When Na6PNbS8 (P-4m2) is calculated with HSE06 hybrid DFT, the ΔE_f is -1.08 eV per atom. We ran OFR2 on InSb4Te7 (P-3m1) ((0001)-plane biaxial strain: +1.6%) and found that its density of states within about 0.4 eV of the Fermi energy is 0.263 states/eV per atom. When NbTi2N3 (Immm) is calculated with r2SCAN+D3(BJ)-ATM, the density of states within about 0.2 eV of the Fermi energy is 0.401 states/eV per atom. We ran r2SCAN+rVV10 on PuK2O2Cl4 (C2/m) and found that its convex hull distance ΔE_hull is 0.0 meV/atom, its cohesive energy E_c is 4.16 eV per atom, its ρ_calc is 3.80 g cm⁻³ and its formation energy per atom including spin-orbit coupling is -2.354 eV per atom. We ran HSE06 + spin-orbit coupling on free carriers (electrons) in Bi2Te2S (P21/m) and found that its S (300 K, doping 1e+18 cm⁻³) is -297 uV/K, its S (300 K, doping 1e+19 cm⁻³) is -175 uV/K, its S (300 K, doping 1e+20 cm⁻³) is -102 uV/K and its S (300 K, doping 1e+21 cm⁻³) is -23 uV/K. We ran r2SCAN meta-GGA on the (211) surface of Th3Si2 (P4/mbm) and found that its electron work function is 3.16 eV. We ran r2SCAN meta-GGA on YSc2MgPt4 (R-3m) and found that its spectral extent of optical hyperbolicity is 0.00 eV and its average interband ε₂ between 800 and 2500 nm is 41. When RuCoRbF6 (P-1) is calculated with r2SCAN+U, the asymptotic Curie temperature is -36 K. When Nb3ZrC4 (R-3m) is calculated with r2SCAN meta-GGA, the spectral extent of optical hyperbolicity is 0.00 eV and the average interband ε₂ between 800 and 2500 nm is 25. We ran r2SCAN meta-GGA on MoO3 (Pnna) and found that its average volume per atom is 13.7 A^3/atom. As measured, MoO3 (Pnma) has a volume of 12.69 Å³/atom (diffraction). We ran r2SCAN meta-GGA on L12 Ni3Fe (Pm-3m) and found that its interband contribution to ε_2 at 0.5 eV is 15, its interband contribution to ε_2 at 0.75 eV is 22, its interband contribution to ε_2 at 1 eV is 16, its interband contribution to ε_2 at 1.25 eV is 28, its interband contribution to ε_2 at 1.5 eV is 40 and its interband contribution to ε_2 at 2 eV is 31. When CuPd9Ta2 (P4/mmm) is calculated with r2SCAN meta-GGA, the unscreened Drude plasma energy is 2.99 eV, the minimum principal-axis bare plasma energy ħω_p,min is 2.17 eV, the lowest bulk plasmon energy is 9.17 eV, the α_s (opaque sample) is 40 %, the luminous transmittance of a 10 nm thick film is 11 % and the spectral extent of optical hyperbolicity is 0.00 eV.